How well do first-principles methods describe D019 Mn3Ge?

Lattice constant c. In the lab it is 4.32 Å (hexagonal DO19). Calculations give 4.073 Å with DFT (LDA), 4.168 Å with PBE+D3, 4.285 Å with RPBE, 4.219 Å with DFT (PBE), 4.383 Å with DFT (r2SCAN), 4.579 Å with r²SCAN0, 4.468 Å with HSEsol, 4.138 Å with DFT (PBEsol), 4.539 Å with hybrid DFT (HSE06), 4.465 Å with HSE06+D3, 4.544 Å with PBE0, 4.387 Å with r²SCAN+D4, 4.302 Å with BLYP and 4.376 Å with r²SCAN+D3.

Bulk modulus. Experiment gives 66 GPa (hexagonal, resonant ultrasound spectroscopy) and 65.9 GPa (hexagonal kagome, antiferromagnetic, single crystal, 300 K, resonant ultrasound spectroscopy). Calculations give 70 GPa with DFT (r2SCAN).

Lattice constant a. Experiment gives 5.36 Å (hexagonal DO19). Calculations give 5.08 Å with DFT (PBEsol), 5.02 Å with DFT (LDA), 5.096 Å with revPBE+D3, 5.755 Å with hybrid DFT (HSE06), 5.755 Å with PBE0, 5.107 Å with PBE+D3, 5.791 Å with r²SCAN0, 5.155 Å with DFT (PBE), 5.452 Å with DFT (r2SCAN), 5.322 Å with r²SCAN+D4, 5.309 Å with r²SCAN+D3, 5.205 Å with RPBE, 5.191 Å with revPBE and 5.315 Å with r²SCAN+rVV10.